First-principles data

r²SCAN gives Y4ScIn (space group P21/m) a saturation magnetisation μ_0M_s of 0.097 T and a spin polarization at the Fermi level of -9 %.
r2SCAN+rVV10 predicts that AsTe4V (space group C2/m, No. 12) has a saturation magnetisation μ_0M_s of 0.096 T and a spin polarization at the Fermi level of 0.0 %.
r²SCAN gives CaCoN4Np2 (space group Cmcm, No. 63) a saturation magnetisation μ_0M_s of 0.31 T and a spin polarization at the Fermi level of 100 %.
r²SCAN predicts that Eu2MgO6V (space group C2/m, No. 12) has a saturation magnetisation μ_0M_s of 1.33 T and a spin polarization at the Fermi level of 100 %.
r²SCAN predicts that RhSn2Y6 (space group P-62m, No. 189) has a saturation magnetisation μ_0M_s of 0.12 T and a spin polarization at the Fermi level of 52 %.
r²SCAN gives CaO8PuV2 (space group I-4m2, No. 119) a saturation magnetisation μ_0M_s of 0.29 T.
r²SCAN gives InMg4Y5 (space group P4/mmm, No. 123) a saturation magnetisation μ_0M_s of 0.004 T and a spin polarization at the Fermi level of -1 %.
r²SCAN gives Fe4ZnC (space group C2/c) a saturation magnetisation μ_0M_s of 1.67 T and a spin polarization at the Fermi level of -46 %.
r²SCAN gives AlCr3Pt12 (space group P4/mmm, No. 123) a saturation magnetisation μ_0M_s of 0.44 T and a spin polarization at the Fermi level of 49 %.
r²SCAN predicts that F9K3NaZn2 (space group P-3m1, No. 164) has a saturation magnetisation μ_0M_s of 0.057 T and a spin polarization at the Fermi level of -100 %.
r2SCAN+rVV10 predicts that Cl6IrSr (space group C2/c, No. 15) has a saturation magnetisation μ_0M_s of 0.060 T and a spin polarization at the Fermi level of -98 %.
r²SCAN gives Co2CrIr (space group Amm2, No. 38) a saturation magnetisation μ_0M_s of 0.22 T and a spin polarization at the Fermi level of -39 %.
r²SCAN predicts that IrMnRhTi (space group F-43m, No. 216) has a saturation magnetisation μ_0M_s of 1.00 T and a spin polarization at the Fermi level of 37 %.
r²SCAN predicts that hexagonal GaMnPt has a saturation magnetisation μ_0M_s of 1.05 T and a spin polarization at the Fermi level of 2 %. In experiments on it, the saturation moment per atom is 1.05 μB (Ni2In type, powder, magnetometry).
r²SCAN predicts that FeO6RuSn (space group P4_2nm, No. 102) has a saturation magnetisation μ_0M_s of 0.24 T and a spin polarization at the Fermi level of -31 %.
r²SCAN gives N4Ti4V (space group I4/m, No. 87) a saturation magnetisation μ_0M_s of 0.17 T and a spin polarization at the Fermi level of -36 %.
r2SCAN+rVV10 gives K2NpS4Sc (space group P2/m, No. 10) a saturation magnetisation μ_0M_s of 0.23 T.
r2SCAN+U gives Br5Cs2IU (space group I4mm, No. 107) a saturation magnetisation μ_0M_s of 0.063 T.
r²SCAN predicts that Sc4Se2Si (space group Cmcm, No. 63) has a saturation magnetisation μ_0M_s of 0.052 T and a spin polarization at the Fermi level of 15 %.
r²SCAN gives Mn4MoV3 (space group Pmmm, No. 47) a saturation magnetisation μ_0M_s of 0.20 T and a spin polarization at the Fermi level of 12 %.
r²SCAN gives CsPtTeO6 (space group P312) a saturation magnetisation μ_0M_s of 0.072 T and a spin polarization at the Fermi level of -99 %.
r²SCAN predicts that Co4Ir (space group I4/m, No. 87) has a saturation magnetisation μ_0M_s of 1.71 T and a spin polarization at the Fermi level of -60 %.
r2SCAN+U predicts that Cs2F6MoNa (space group Fm-3m, No. 225) has a saturation magnetisation μ_0M_s of 0.20 T.
r²SCAN predicts that ClF2Gd (space group Cmcm, No. 63) has a saturation magnetisation μ_0M_s of 1.24 T.
r2SCAN+rVV10 predicts that AgMnTe2 (space group P2_1/m, No. 11) has a saturation magnetisation μ_0M_s of 0.45 T and a spin polarization at the Fermi level of 98 %.
r²SCAN gives La3CoGe2 (space group Pnma) a saturation magnetisation μ_0M_s of 0.006 T and a spin polarization at the Fermi level of -68 %.
r2SCAN+rVV10 gives Cs4S4U (space group I-42m, No. 121) a saturation magnetisation μ_0M_s of 0.065 T.
r²SCAN predicts that PdRh8Y3 (space group R3m, No. 160) has a saturation magnetisation μ_0M_s of 0.037 T and a spin polarization at the Fermi level of -23 %.
r²SCAN gives Cs3PuO4(OH)2·3H2O (space group C2/c, No. 15) a saturation magnetisation μ_0M_s of 0.040 T.
r²SCAN predicts that Cr3Na3Se8V (space group R-3m, No. 166) has a saturation magnetisation μ_0M_s of 0.36 T and a spin polarization at the Fermi level of 97 %.
r2SCAN+rVV10 gives C8H16Br2CuN8O2 (space group P2_1/c, No. 14) a saturation magnetisation μ_0M_s of 0.031 T.
r2SCAN+U predicts that CaF6U (space group Fm-3m, No. 225) has a saturation magnetisation μ_0M_s of 0.13 T.